Computed values

Formula  Symmetry  System  Method  Remark  Volume [Å³ per atom]  expt.
Fe5O2F8  No. 4  -  r²SCAN+U  -  11.7  -
Zr6MoBi2  P-62m  -  r2SCAN meta-GGA  -  22.9  -
Pt3P2  No. 15  -  r2SCAN meta-GGA  -  15.7  -
AlCa3Sb3  No. 64  -  r²SCAN+rVV10  -  30.2  -
W4TaZrHf2Si4  No. 38  -  r²SCAN+SOC  -  15.9  -
Pt6Rh5Mo  No. 71  -  r2SCAN meta-GGA  -  14.6  -
AgTbO2  No. 166  -  r2SCAN meta-GGA  -  16.7  -
ZnCdNaF6  No. 102  -  r2SCAN meta-GGA  -  13.3  -
Ac3SiS2  No. 51  -  r2SCAN meta-GGA  -  30.7  -
GaCu2Ca  No. 166  -  HSE06 hybrid DFT  -  19.5  -
BiMg  No. 19  -  r²SCAN+rVV10  -  29.7  -
WTiRb2N4  No. 82  -  MS-PBEl  -  19.3  -
FeV2  No. 164  -  HSE06 hybrid DFT  -  11.8  -
Ta0.75Nb0.25As  No. 109  random alloy  r2SCAN meta-GGA  -  17.4  -
AgInZrBr6  P-31c  -  r²SCAN+rVV10  -  32.7  -
Zn2CuTi3  No. 123  -  HSE06 hybrid DFT  -  15.2  -
hexagonal WC  -  -  vdW-DF2  -  11.1  volume = 10.32 Å³/atom (diffraction)
V0.524Mo0.476Si2  No. 180  random alloy  r2SCAN meta-GGA  -  12.9  -
Sc6Ge5  No. 72  -  r2SCAN meta-GGA  -  19.7  -
Pb2In2STe4  P-3m1  -  r²SCAN+rVV10  -  31.0  -
W4Nb3Mo  Cm  +0.75% biaxial strain in the (001) plane  HSE06 hybrid DFT  -  16.5  -
Sc2AgAl8  P4/mmm  -  r2SCAN meta-GGA  -  17.5  -
wolframite-type MoMnO4  -  -  DFT (PBEsol)  not the ground state  10.9  MoMnO4 (C2/m): volume = 14.23 Å³/atom (diffraction)
AuRh3La2As4  No. 115  -  r2SCAN meta-GGA  -  19.3  -